Computed values

Compound, Space group, System, Functional, Remark, Result, expt.
triclinic Cl8 Cu1 Hg2 K1, "P1̄, #2", -, r²SCAN+rVV10, -, field gradient Vzz (K) -2.76 ×10²¹ V/m²; field gradient's asymmetry (K) 0.25; quadrupole coupling size (K) 4.02 MHz; highest NQR line (K) 2.03 MHz; field gradient Vzz (Cu) -16.8 ×10²¹ V/m²; field gradient's asymmetry (Cu) 0.02, -
trigonal Ag2 Au9 Ga4, "P3̄m1, #164", -, r2SCAN, -, interband ε2 (3 eV) 6.5; interband ε2 (5 eV) 4.6, -
ZrTaMo, Imma, -, r2SCAN, -, resistivity times mean free path along worst axis 13.2 ×10⁻¹⁶ Ω m², -
cuprite Cu₂O, -, (111) face, r²SCAN+U+rVV10, -, surface ionization energy 5.59 eV, "surface ionisation energy 5.54 eV (cuprite, simple cubic, (111) face, 300 K, photoemission with 6 eV laser light)"
SrBiMn2O6, Cm, -, r²SCAN+U, -, elastic constant (C11) 204 GPa; elastic constant (C12) 102 GPa; elastic constant (C13) 102 GPa; elastic constant (C22) 236 GPa; elastic constant (C23) 108 GPa; elastic constant (C33) 226 GPa, -
CaCuScTeS2, Cmcm, -, HSE06, -, calculated band gap 0.84 eV, -
PdTe/Ge (001) stack, -, -, r2SCAN, -, interface energy 0.57 J/m², -
monoclinic Ba2 Ca1 Sr1 Te4, "P2/m, #10", -, r²SCAN and r²SCAN+rVV10, -, electronic permittivity 5.57; ionic permittivity 5.65; refractive index 2.36; birefringence 0.015; reflectance below the gap 0.164; electronic polarisability 44.6 Å³ per formula unit, -
ABW-type RbAlSiO₄, -, point defect Mn_Al, r²SCAN with HSE06 band edges, -, zero phonon line (hole capture at charge -1) 3.66 eV; relaxation energy (hole capture at charge -1) 1.65 eV; mean phonon energy (hole capture at charge -1) 67 meV; classical barrier to nonradiative capture (hole capture at charge -1) 0.61 eV; emission peak if radiative (hole capture at charge -1) 2.01 eV; emission width at 300 K (hole capture at charge -1) 0.85 eV, -
tetragonal O4 Pb2 Sn1, "I4/mmm, #139", at 3 GPa, vdW-DF-cx, -, volume 15.2 Å³ per atom, -
monoclinic Ba1 Li1 O3 Pu1, "P2₁/m, #11", -, HSE06, -, calculated band gap 1.65 eV, -
Sr3SeS2, Immm, electrons, r²SCAN + spin-orbit coupling, -, Seebeck coefficient at 600 K (doping 1e+18 per cm³) -584 μV/K; Seebeck coefficient at 600 K (doping 1e+19 per cm³) -387 μV/K; Seebeck coefficient at 600 K (doping 1e+20 per cm³) -198 μV/K; Seebeck coefficient at 600 K (doping 1e+21 per cm³) -60 μV/K, -
tetragonal Mg7 Tm1, "I4/mmm, #139", -, r2SCAN, -, density 2.98 g/cm³; states at Fermi level 0.47 per eV per atom, -
rhombohedral Al1 In1 O6 Zn3, "R3m, #160", electron transport, HSE06 + spin-orbit coupling, -, Seebeck coefficient at 900 K (doping 1e+18 per cm³) -484 μV/K; Seebeck coefficient at 900 K (doping 1e+19 per cm³) -289 μV/K; Seebeck coefficient at 900 K (doping 1e+20 per cm³) -116 μV/K, -
trigonal As1 Ga6 N2 P3, "P3m1, #156", "(0001) biaxial strain, ε = +3%", r2SCAN, -, lowest optical phonon at the zone centre (negative if imaginary) 47.15 cm⁻¹, -
BiGaO3, Pmc21, "(010) surface, 11.8 Å film", r²SCAN+rVV10, -, surface electron affinity 3.70 eV, -
"non-crystalline Fe-Si-P-Zr (8 at.% Si, 5 at.% P and 5 at.% Zr, balance Fe)", -, -, r2SCAN, a learned potential made the glass, harmonic heat capacity (100 K) 0.237 J/(g K); harmonic heat capacity (150 K) 0.326 J/(g K); harmonic heat capacity (200 K) 0.374 J/(g K); harmonic heat capacity (250 K) 0.401 J/(g K); harmonic heat capacity (300 K) 0.417 J/(g K); harmonic heat capacity (400 K) 0.434 J/(g K), -
Ta2Te, C2/m, -, r2SCAN, -, elastic constant (C44) 70.8 GPa; elastic constant (C66) 72.3 GPa, -
tetragonal B1 Ba1 Cu1 O5 Tb1, "P4bm, #100", -, r²SCAN+U, -, formation energy -2.83 eV per atom, -
monoclinic Ca1 Co3 P2, "C2/m, #12", -, r2SCAN, -, "electrons per atom (filled shells, Co 3d) 8.0; band centre from the Fermi level (filled shells, Co 3d) -2.16 eV; electrons per atom (filled shells, P 3p) 4.0; band centre from the Fermi level (filled shells, P 3p) -4.85 eV", -
triclinic Hf2 S5 Sn1 Te1, "P1, #1", -, PET-MAD-S 1.6+D3(BJ) (machine-learned potential), -, lowest optical phonon at the zone centre (negative if imaginary) 58.12 cm⁻¹, -
Zr5Ge2Bi2, Cmce, -, r2SCAN, -, volume 22.1 Å³ per atom, -
tetragonal As1 Ga1 Ru2, "P4/mmm, #123", -, r2SCAN, -, resistivity times mean free path along worst axis 16.6 ×10⁻¹⁶ Ω m², -
trigonal F6 Hf1 Rb2, "P3̄m1, #164", -, r2SCAN, -, mean phonon frequency (Rb) 77 cm-1; mean phonon frequency (Hf) 156 cm-1; mean phonon frequency (F) 264 cm-1, -
hexagonal Ca1 Ni5, "P6/mmm, #191", -, r2SCAN, doubtful: it includes the strain energy of another functional's geometry, formation energy -0.08 eV per atom, -
orthorhombic Ag6 Mg1 Y5, "Immm, #71", -, r2SCAN, -, elastic constant (C11) 104 GPa; elastic constant (C12) 54.1 GPa; elastic constant (C13) 45.2 GPa; elastic constant (C22) 91.4 GPa; elastic constant (C23) 56.2 GPa; elastic constant (C33) 103 GPa, -
tetragonal Ba1 P2 Zn2, "I4/mmm, #139", -, HSE06 + spin-orbit coupling, -, undoped Seebeck coefficient with scattering by density of states (300 K) -326 μV/K; undoped Seebeck coefficient with scattering by density of states (600 K) -264 μV/K; undoped Seebeck coefficient with scattering by density of states (900 K) -239 μV/K, -
triclinic C₈H₁₄F₂O₅, "P1̄, #2", -, r²SCAN+rVV10, -, gap slope with pressure 67.7 meV/GPa; calculated gap slope with log volume -0.80 eV; calculated least direct gap slope with log volume -0.99 eV; hydrostatic bulk modulus 11.9 GPa, -
tetragonal Gd1 Li1 O1 S1, "P4/nmm, #129", -, r2SCAN, -, electron density of states mass 0.61 m_e; effective density of conduction states at 300 K 1.2e+19 per cm³; distance to the next conduction band of its spin 0.24 eV; hole mass 1.2 m_e; hole density of states mass 3.1 m_e; effective density of valence states at 300 K 1.4e+20 per cm³, -
trigonal Be2 H8 Na1 Rb3, "P3̄m1, #164", -, r2SCAN, -, energy above hull 11 meV/atom; cohesive energy 2.46 eV/atom; density 2.39 g/cm³, -
scheelite-type NaIO₄, -, -, B3LYP, -, volume 14.9 Å³ per atom, volume 14.18 Å³/atom (diffraction)
orthorhombic Lu2 O4 Pb1, "Cmcm, #63", -, PBEsol, -, calculated band gap 2.37 eV, -